Simulation summary

- Ba2MgFe2B2P4O18 (space group P1, #1): r2SCAN+U magnetic Curie temperature 3.0 K, magnetic transition temperature (MFA) 24 K, Weiss temperature -25 K, total magnon bandwidth W_mag 2.0 meV
- BaLaIrO6 (space group P312, #149): r²SCAN magnetic Curie temperature 139 K, magnetic transition temperature (MFA) 189 K, Weiss temperature 189 K, total magnon bandwidth W_mag 84 meV
- Cr3Ti3Nb2O16 (space group P1, #1): r2SCAN+U magnetic Curie temperature 16 K, magnetic transition temperature (MFA) 196 K, Weiss temperature 108 K, total magnon bandwidth W_mag 88 meV
- EuThV2O8 (space group I-4m2, #119): r2SCAN+U magnetic Curie temperature 5.2 K, magnetic transition temperature (MFA) 6.5 K, Weiss temperature 6.5 K, D_sw 3.3 meV Å², micromagnetic exchange stiffness 0.05 pJ/m
- Tl3TiCl6 (space group P21/c, #14): r2SCAN+U+rVV10 magnetic Curie temperature 1.1 K, magnetic transition temperature (MFA) 1.5 K, Weiss temperature 1.5 K, total magnon bandwidth W_mag 1.3 meV, D_sw 6.0 meV Å², micromagnetic exchange stiffness 0.01 pJ/m
- K2MnBr5 (space group I4mm, #107): r2SCAN+U+rVV10 magnetic Curie temperature 139 K, magnetic transition temperature (MFA) 179 K, Weiss temperature 179 K, total magnon bandwidth W_mag 45 meV, D_sw 190 meV Å², micromagnetic exchange stiffness 1.2 pJ/m
- Ag5CoF8 (space group I-4, #82): r2SCAN+U magnetic Curie temperature 20 K, magnetic transition temperature (MFA) 29 K, Weiss temperature 14 K, total magnon bandwidth W_mag 23 meV, D_sw 22 meV Å², micromagnetic exchange stiffness 0.19 pJ/m
- CsAlVF6 (space group Imma, #74): r2SCAN+U magnetic Curie temperature 0.82 K, magnetic transition temperature (MFA) 2.3 K, Weiss temperature 2.3 K, total magnon bandwidth W_mag 0.81 meV, D_sw 0.55 meV Å², micromagnetic exchange stiffness 0.00 pJ/m
- ZnV3O8 (space group Iba2, #45): r2SCAN+U magnetic Curie temperature 2.8 K, magnetic transition temperature (MFA) 4.5 K, Weiss temperature 4.5 K, total magnon bandwidth W_mag 4.6 meV, D_sw 7.8 meV Å², micromagnetic exchange stiffness 0.02 pJ/m
- MnBO3 (space group P-1): r2SCAN+U magnetic Curie temperature 158 K, magnetic transition temperature (MFA) 256 K, Weiss temperature 197 K, total magnon bandwidth W_mag 73 meV, D_sw 55 meV Å², micromagnetic exchange stiffness 1.9 pJ/m
- RhPd5Pt4 (space group C2/m, #12): r²SCAN magnetic Curie temperature 337 K, magnetic transition temperature (MFA) 513 K, Weiss temperature 472 K, total magnon bandwidth W_mag 757 meV
- K2V3O8 (space group P4bm, #100): r2SCAN+U magnetic Curie temperature 0.82 K, magnetic transition temperature (MFA) 1.4 K, Weiss temperature 1.4 K, total magnon bandwidth W_mag 1.5 meV, D_sw 2.5 meV Å², micromagnetic exchange stiffness 0.00 pJ/m [measured: Curie-Weiss temperature = -17 K (along c, from the ⁵¹V NMR shift, on a single crystal)]